Crystal & Space group & Method & Remark & Result & expt. \\
\hline
monoclinic AgCr3O8 & C2/m, No. 12 & r2SCAN+U & - & largest atomic moment 2.32 μB; magnetisation 0.00 T; lead of parallel spins over the best other order -4 meV per magnetic atom & - \\
rhombohedral Li3Cr4O8 & R-3m, No. 166 & r2SCAN+U & - & largest atomic moment 2.39 μB; magnetisation 0.00 T; lead of parallel spins over the best other order -11 meV per magnetic atom & - \\
orthorhombic Cs2ReSe4 & Pnma, No. 62 & r2SCAN+rVV10 & - & largest atomic moment 0.52 μB; magnetisation 0.05 T; size of the spin polarisation at Fermi level 100 %; lead of parallel spins over the best other order 8 meV per magnetic atom & - \\
AgFeS2 & I-42d & DFT-PBE & - & largest atomic moment 2.97 μB; magnetisation 0.00 T; lead of parallel spins over the best other order -462 meV per magnetic atom & - \\
CrTeI & Pmmn & DFT-PBE & - & largest atomic moment 3.02 μB; magnetisation 0.34 T; size of the spin polarisation at Fermi level 64 %; lead of parallel spins over the best other order 0.0 meV per magnetic atom & - \\
trigonal U2CN2 & P-3m1, No. 164 & DFT-r2SCAN & - & largest atomic moment 0.89 μB; magnetisation 0.34 T; size of the spin polarisation at Fermi level 100 %; lead of parallel spins over the best other order 46 meV per magnetic atom & - \\
triclinic KMnF4 (potassium tetrafluoromanganate(III)) & P-1, No. 2 & DFT-PBEsol & - & largest atomic moment 3.06 μB; magnetisation 0.00 T; lead of parallel spins over the best other order -5 meV per magnetic atom & KMnF4 (P21/c): ordered moment 2.83 μB (for Mn, 1.5 K, neutron powder diffraction) \\
LiCrTe2 & Fd-3m & DFT-r2SCAN & - & largest atomic moment 3.23 μB; magnetisation 0.37 T & LiCrTe2 (P-3m1): ordered moment 3.09 μB (for Cr, 1.8 K, neutron powder diffraction) \\
Ti4Co2N & Fd-3m & DFT-r2SCAN & - & largest atomic moment 0.91 μB; magnetisation 0.00 T; size of the spin polarisation at Fermi level 0.0 %; lead of parallel spins over the best other order -12 meV per magnetic atom & - \\
monoclinic KNaCoO3 & P2_1, No. 4 & DFT-HSE06 & - & largest atomic moment 2.99 μB; magnetisation 0.00 T; lead of parallel spins over the best other order -188 meV per magnetic atom & - \\
rhombohedral Pd2PtAu & R-3m, No. 166 & DFT-r2SCAN & - & largest atomic moment 0.40 μB; magnetisation 0.18 T; size of the spin polarisation at Fermi level 43 %; lead of parallel spins over the best other order 1 meV per magnetic atom & - \\
tetragonal GdGa2 & I4_1/amd, No. 141 & DFT-r2SCAN & - & largest atomic moment 7.17 μB; magnetisation 0.00 T; size of the spin polarisation at Fermi level 0.0 %; lead of parallel spins over the best other order -9 meV per magnetic atom & - \\
alpha-iron(III) phosphate & - & DFT-PBE & - & largest atomic moment 3.60 μB; magnetisation 0.00 T; lead of parallel spins over the best other order -49 meV per magnetic atom & FePO4 (Pnma): ordered moment 4.15 μB (for Fe, at 2 K, by neutron diffraction, on a powder) \\
orthorhombic RbFeCl3 & Amm2, No. 38 & r2SCAN+rVV10 & - & largest atomic moment 3.52 μB & RbFeCl3 (P63/mmc): ordered moment 2 μB (for Fe, 1.6 K, neutron powder diffraction) \\
A-site-ordered BaNdMn2O6 & - & DFT-r2SCAN & 4f moments left out & largest atomic moment 2.97 μB; magnetisation 0.70 T; size of the spin polarisation at Fermi level 100 %; lead of parallel spins over the best other order 22 meV per magnetic atom & - \\
orthorhombic Cs2CrF4 & Immm, No. 71 & r2SCAN+U & - & largest atomic moment 3.13 μB; magnetisation 0.00 T; lead of parallel spins over the best other order -3.4 meV per magnetic atom & - \\